Table 1. Ionization potential of some elements
Element	IE (kJ/mol)
Eu	547
Gd	593